crystal & space group & observed & functional & result \\
\hline
CeO$_6$SbTi & P312 & - & HSE06 & calculated direct band gap 2.49 eV \\
KCe(NH2)4 & C2/c & - & HSE06 & calculated direct band gap 2.70 eV \\
Br$_6$CrRbTl$_2$ & R$\bar{3}$ & - & HSE06 & calculated direct band gap 2.86 eV; calculated electronic band gap E$_g$ with SOC included 2.64 eV \\
BaBiO$_6$SbSr & P$\bar{1}$ & - & HSE06 & calculated direct band gap 3.88 eV; calculated electronic band gap E$_g$ with SOC included 2.56 eV; calculated SOC-corrected minimum direct gap 3.11 eV \\
F$_6$NbSr & R$\bar{3}$m & - & HSE06 & calculated direct band gap 2.37 eV \\
Ag$_5$BiF$_8$ & I$\bar{4}$ & - & r2SCAN & calculated direct band gap 2.22 eV; calculated electronic band gap E$_g$ with SOC included 2.07 eV \\
Li2ZnSiSe4 & Pc & - & HSE06 & calculated direct band gap 3.78 eV; calculated electronic band gap E$_g$ with SOC included 3.66 eV \\
ClPoRh & C2/m & - & HSE06 & calculated direct band gap 1.65 eV; calculated electronic band gap E$_g$ with SOC included 1.32 eV; calculated SOC-corrected minimum direct gap 1.51 eV \\
BaCs$_2$Np$_2$S$_7$ & I4/mmm & - & HSE06 & calculated direct band gap 1.27 eV \\
BaSnO3 & R-3m & BaSnO3 (cubic perovskite, Pm-3m): smallest direct gap = 3.1 eV (single crystal, optical transmission); BaSnO3 (perovskite, Pm-3m): band gap = 3.1 eV & HSE06 & calculated direct band gap 4.10 eV; calculated electronic band gap E$_g$ with SOC included 3.97 eV; calculated SOC-corrected minimum direct gap 4.09 eV \\
Au$_2$F$_{12}$Sr & P$\bar{4}$m2 & - & HSE06 & calculated direct band gap 3.90 eV; calculated electronic band gap E$_g$ with SOC included 3.80 eV; calculated SOC-corrected minimum direct gap 3.90 eV \\
CsCmS$_4$ & P4/nbm & - & HSE06 & calculated direct band gap 2.42 eV; calculated electronic band gap E$_g$ with SOC included 2.06 eV \\
CsFeIO$_6$ & P312 & - & HSE06 & calculated direct band gap 1.50 eV; calculated electronic band gap E$_g$ with SOC included 1.50 eV \\
BiGaPt$_2$Ti$_2$ & I$\bar{4}$2d & - & HSE06 & calculated direct band gap 1.21 eV; calculated electronic band gap E$_g$ with SOC included 1.14 eV; calculated SOC-corrected minimum direct gap 1.14 eV \\
Cr$_2$Na$_3$Se$_6$Ti & C2/m & - & HSE06 & calculated direct band gap 1.54 eV \\
Na$_5$O$_6$Re & C2/m & - & HSE06 & calculated direct band gap 3.74 eV; calculated electronic band gap E$_g$ with SOC included 3.65 eV; calculated SOC-corrected minimum direct gap 3.65 eV \\
BeCl$_4$In$_2$ & I$\bar{4}$2m & - & HSE06 & calculated direct band gap 0.58 eV; calculated electronic band gap E$_g$ with SOC included 0.60 eV \\
C$_6$H$_{12}$PN$_3$ & R3m & - & HSE06 & calculated direct band gap 5.23 eV \\
As$_2$CsInZn & I$\bar{4}$m2 & - & HSE06+D3 & calculated direct band gap 0.83 eV; D$_{calc}$ 5.79 g/cm^3; E$_{hull}$ (compound itself excluded from the hull) -21 meV per atom \\
Br$_2$Na$_5$S$_4$Ta & Amm2 & - & r²SCAN+rVV10 & calculated direct band gap 3.00 eV; calculated electronic band gap E$_g$ with SOC included 2.96 eV \\
Rb3KGa4O8 & P212121 & - & HSE06 & calculated direct band gap 4.95 eV \\
SrCu3O4 & Pm-3n & - & r²SCAN+U & calculated direct band gap 1.13 eV \\
ordered Rb$_{0.5}$Na$_{0.5}$OH & I4/mcm & - & HSE06 & calculated direct band gap 5.53 eV \\